Computed values

## dirubidium acetylide in Pnma
HSE06 results
calculated Eg (direct): 4.93 eV
calculated band gap in the presence of spin-orbit coupling: 4.87 eV

## radium uranium sulfide (Ra₄US₆) in R-3c
r²SCAN+rVV10 results
calculated Eg (direct): 0.88 eV
calculated band gap in the presence of spin-orbit coupling: 0.57 eV

## BaCuSeF in P4/nmm, on the r2SCAN structure
HISS results
calculated Eg (direct): 2.95 eV
measured: optical gap = 3.0 eV (at about 300 K)

## BaZnPF in P4/nmm
r2SCAN results
calculated Eg (direct): 0.72 eV

## thallium terbium indium chloride (TlTbIn₂Cl₆) in R3
HSE06 results
remark: 4f levels left out
calculated Eg (direct): 3.89 eV
calculated band gap in the presence of spin-orbit coupling: 3.61 eV
calculated direct band gap with SOC: 3.73 eV

## calcium bismuth indium chloride (CaBiInCl₆) in P-31c
r²SCAN+rVV10 results
calculated Eg (direct): 3.24 eV
calculated band gap in the presence of spin-orbit coupling: 2.10 eV

## silver ruthenium fluoride (AgRuF₇) in P2₁/c
HSE06 results
calculated Eg (direct): 2.68 eV

## Rb2KNpCl6 in P21/c
r²SCAN+U results
calculated Eg (direct): 2.86 eV
calculated band gap in the presence of spin-orbit coupling: 2.72 eV